Computed values

Within HSE06, ordered Ga0.5Al0.5P0.75Sb0.25 (P3m1) is found to have an atomic volume of 22 Å³/atom.

Within r2SCAN, Mn(dca)2 (P4_2/mnm) is found to have an atomic volume of 17 Å³/atom. In experiments on MnC4N6 (Pnnm), the volume is 15.41 Å³/atom (diffraction).